First-principles data

Y2CS [No. 166] was studied in r2SCAN (remark: without LO-TO splitting), where its highest zone-center phonon frequency equals 478 cm⁻¹. Experiment gives AlN (F-43m) a highest zone-centre phonon of 646 cm⁻¹ (film, infrared spectroscopic ellipsometry). Within r2SCAN+D3(BJ), wurtzite AlN (+1.12% shear, axes [0001] and [11-20]) (remark: without LO-TO splitting) is found to have a highest zone-center phonon frequency of 748 cm⁻¹.